compound & symmetry & system & expt. & method & remark & result \\
\hline
Ca2Os2Ge2C & C2/m & - & - & PET-OMat-S (machine-learned potential) & - & energy of formation -0.41 eV/atom \\
NbMnGa & P63/mmc & - & - & DFT-PBEsol & - & net moment 0.68 μB/atom \\
CaGa2Te4 & Cccm & - & - & DFT-r2SCAN & - & electronic permittivity by r2SCAN 9.01 \\
RhZn2In & I-4m2 & - & - & DFT-r2SCAN & - & interband ε2 (0.5 eV) 7.6; interband ε2 (0.75 eV) 9.3; interband ε2 (1 eV) 14; interband ε2 (1.25 eV) 22; interband ε2 (1.5 eV) 17; interband ε2 (2 eV) 17 \\
Ba2AlBiSb & Pmmn & - & - & r²SCAN+rVV10 & - & band centre from the Fermi level (filled shells, Bi 6p) -2.44 eV; electrons per atom (filled shells, Sb 5s) 1.7; band centre from the Fermi level (filled shells, Sb 5s) -9.15 eV; electrons per atom (filled shells, Sb 5p) 4.5; band centre from the Fermi level (filled shells, Sb 5p) -2.06 eV \\
BaPt2Ge2 & I4/mmm & - & - & DFT-r2SCAN & - & absorption of a small sphere in water (400 to 700 nm) 27 μm²/μm³; absorption of a small sphere in water (700 to 1350 nm) 4.8 μm²/μm³ \\
Be4Si2O7(OH)2 & Cmc21 & - & refractive index 1.605 (bertrandite, at 589 nm, single tabulated index), refractive index 1.602 (bertrandite, at 589 nm) & DFT-r2SCAN & - & refractive indices for light polarised (along a) 1.589; refractive indices for light polarised (along b) 1.606; refractive indices for light polarised (along c) 1.615 \\
Cs2CdPb (310) & Cmcm & - & - & r²SCAN+rVV10 & - & surface energy 0.28 J/m2 \\
Sr2GaSi3 (100) & Pmm2 & SrSi2-terminated, with SrGaSi beneath & - & DFT-r2SCAN & - & work function 3.35 eV \\
K8Sb2Po & Immm & - & - & DFT-HSE06 & - & calculated least direct gap 1.03 eV; calculated band gap with spin-orbit coupling 0.89 eV; calculated least direct gap with spin-orbit coupling 0.93 eV \\
Zr3ZnO (001) & Cmcm & ZrZn-terminated, with Zr beneath and, on the other side, Zr-terminated, with O beneath & - & DFT-r2SCAN & - & mean surface energy 1.93 J/m²; mean tensile surface stress averaged over directions 2.9 N/m \\
InZr2Te4 & P2/m & - & - & DFT-r2SCAN & - & net moment 0.00 μB/atom \\
CsTl3Br8 & P-3m1 & - & - & r²SCAN+rVV10 & - & energy above hull 91 meV/atom; cohesive energy 2.47 eV/atom; density 3.95 g/cm³; formation energy with spin-orbit coupling -0.810 eV/atom \\
Li2BaP4 & Fddd & - & - & DFT-r2SCAN & - & elastic constant (C11) 86.2 GPa; elastic constant (C12) 35.0 GPa; elastic constant (C13) 45.4 GPa; elastic constant (C22) 51.1 GPa; elastic constant (C23) 32.1 GPa; elastic constant (C33) 63.8 GPa \\
YScPd2Al4 & Amm2 & - & - & DFT-r2SCAN & - & elastic constant (C11) 153 GPa; elastic constant (C12) 93.9 GPa; elastic constant (C13) 60.1 GPa; elastic constant (C22) 188 GPa; elastic constant (C23) 74.8 GPa; elastic constant (C33) 163 GPa \\
zinc-blende CdSe & F-43m & - & CdSe (P63mc): volume 28.05 Å³/atom (diffraction) & DFT-r2SCAN & - & volume 28.9 Å³/atom \\
Y5Hf3N8 & R-3m & - & - & DFT-PBEsol & - & density 8.72 g/cm³; energy above competing phases 4 meV/atom; states at Fermi level 0.21 per eV per atom \\
Co2GeO3 & P-1 & - & - & r²SCAN+U shifted to the HSE06 gap & - & refractive index at 589 nm (at 38° from b) 2.20; refractive index at 589 nm (at 39° from c) 2.38; refractive index at 589 nm (nearly perpendicular to the bc plane) 2.49 \\
Ta2WTe6 & C2/m & - & - & r²SCAN+rVV10 & - & colour CIELAB (L*) 69; colour CIELAB (a*) -1; colour CIELAB (b*) 0.00; colour CIELAB (C*) 1 \\
Fm-3m CaF2(111) on P42/mnm TiO2(110) & - & - & - & r²SCAN+rVV10 with HSE06 band edges & - & valence offset (film less substrate) -2.18 eV; conduction offset (film less substrate) 3.93 eV \\
AgMg2InTe4 & I-42m & - & - & PBEsol, with the gap widened to HSE06's & - & electronic permittivity with the gap widened to HSE06's 6.5; static permittivity with the gap widened to HSE06's 8.9 \\
GeSi2 & P2/m & - & - & DFT-r2SCAN & without LO-TO splitting & top optical phonon 498 cm-1 \\
Sr4RhPt & C2/c & - & - & DFT-r2SCAN & - & elastic constant (C44) 14.2 GPa; elastic constant (C55) 15.7 GPa; elastic constant (C66) 5.5 GPa; elastic constant (C15) 5.2 GPa; elastic constant (C25) 3.9 GPa; elastic constant (C35) 2.6 GPa \\
YLu2Au3 & P4/mmm & - & - & DFT-PBEsol & - & volume 21.5 Å³/atom \\
Ba2CoRhO6 & I4/mmm & - & - & r²SCAN+U & - & absorption of a small sphere in water (400 to 700 nm) 17 μm²/μm³; absorption of a small sphere in water (700 to 1350 nm) 5.6 μm²/μm³ \\
gray Se & - & at 600 K & - & r²SCAN+rVV10 & - & median free path (heat carriers) 5.4 nm; median speed (heat carriers) 1.8 km/s; median lifetime (heat carriers) 2.9 ps \\
Ba2RhPd3As4 & P-4m2 & - & - & DFT-r2SCAN & - & electrons per atom (filled shells, As 4s) 1.7; band centre from the Fermi level (filled shells, As 4s) -11.22 eV; electrons per atom (filled shells, As 4p) 3.8; band centre from the Fermi level (filled shells, As 4p) -3.48 eV \\
PrAlSi2 & P-3m1 & - & - & DFT-r2SCAN & - & shear modulus 41.3 GPa; Young's modulus 106 GPa; Poisson ratio 0.28; density 4.39 g/cm³; hydrostatic bulk modulus 80.7 GPa; universal anisotropy index 0.66 \\
Eu2Cu3Ag6In8 & R-3m & - & - & DFT-PBEsol & - & mean linear thermal expansion at 300 K in the full quasi-harmonic approximation by PBEsol 23.0 10⁻⁶/K; share of the positive part of the expansion at 300 K that modes with a negative Grüneisen parameter cancel, by PBEsol 0.00 % \\
ZrTe4 & P4/mcc & - & - & r²SCAN+rVV10 & - & interband ε2 (0.5 eV) 8.2; interband ε2 (0.75 eV) 7.1; interband ε2 (1 eV) 9.1; interband ε2 (1.25 eV) 17; interband ε2 (1.5 eV) 14; interband ε2 (2 eV) 12 \\
K4CaU3S12 & Im-3m & - & - & r²SCAN+rVV10 & - & field gradient Vzz (K) 0.118 ×10²¹ V/m²; field gradient's asymmetry (K) 0.00; quadrupole coupling size (K) 0.173 MHz; highest NQR line (K) 0.086 MHz; field gradient Vzz (Ca) 0.00 ×10²¹ V/m² \\
SrV3O8 & C2/m & (101) surface, ending in 2 O over 2 O and V, from the bulk band edges & - & r²SCAN+U & - & surface electron affinity 5.54 eV \\